| Element | First electron affinity (eV) |
|---|---|
| calcium | 0.025 |
| fluorine | 3.40 |
| chromium | 0.68 |
| cobalt | 0.66 |